Simulation summary

KAg₂PS₄ (I4̄2m)
functional: HSE06 hybrid DFT
calculated Eg: 2.3 eV
lab value: optical gap 2.92 eV (at an unstated temperature, from a Tauc plot)

Ti₂Ge (titanium germanide) (I4/mcm)
functional: MACE-MPA-0 (machine-learned potential)
mean atomic volume: 16 Å3/atom

NaAg3HfO4 (P-43m)
functional: MACE-MPA-0 (machine-learned potential)
mean atomic volume: 21 Å3/atom

strontium orthostannate (Pbam)
functional: r2SCAN meta-GGA
G: 57.4 GPa
E: 148 GPa
Poisson's ratio ν: 0.29
theoretical density: 5.73 g/cm3
bulk modulus (K): 116 GPa
elastic anisotropy index Aᵁ: 0.33
lab value: Sr2SnO4 (I4/mmm): bulk modulus 122 GPa (powder, synchrotron XRD in a diamond anvil cell)

SrGeSe₂ (Pmc2₁), temperature: 300 K
functional: r²SCAN+rVV10
median mean free path (MFP) of heat-conducting phonons: 12 nm
median group velocity of heat-carrying phonons: 1.9 km s⁻¹
median lifetime of the phonons responsible for heat conduction: 6.4 ps

intermetallic Y₆Zn₃AlGa₂ (Immm), ε_[001] = +3.6%, uniaxial
functional: r2SCAN meta-GGA
lowest zone-center optical phonon frequency (negative if imaginary): 57.13 cm-1

ordered Sc₀.₅In₀.₅N (P3m1), at 8 GPa
functional: DFT (PBEsol)
lowest zone-center optical phonon frequency (negative if imaginary): 130.4 cm-1
directionally averaged lattice thermal conductivity κL at 300 K: 41.10 W/m·K
300 K lattice thermal conductivity (LTC) transverse to the c axis: 45.33 W/m·K
c-axis lattice thermal conductivity at 300 K: 32.66 W/m·K
direction-averaged lattice contribution to the thermal conductivity at 300 K with every element isotopically pure: 41.23 W/m·K

intermetallic HfPdNiAl (P3̄m1), neutral palladium antisite on the hafnium site, supercell size: 32 atoms, reference: pure elements
functional: DFT-LDA
remark: doubtful: it includes the strain energy of another functional's geometry
formation enthalpy: 2.0 eV

C₈H₁₈Cl₃FeN₂O₆ (C2)
functional: r²SCAN+U+rVV10
VBM offset between the two spin channels: 0.17 eV
energy of the other spin channel's band edge above the conduction band minimum: 1.38 eV

Ti₂CSe (R3m)
functional: r2SCAN meta-GGA
average QTAIM atomic volume of Ti: 9.2 Å³
average QTAIM atomic volume of C: 13.9 Å³
average QTAIM atomic volume of Se: 21.3 Å³

RbNbH₂Cl₈ (P1̄)
functional: r²SCAN+rVV10
energy separation between the two highest valence bands: 0.01 eV

Ba₂AuZn₄Ge₃ (barium gold zinc germanide) (P4̄m2)
functional: r2SCAN meta-GGA
density of states at the Fermi energy: 0.34 per eV per atom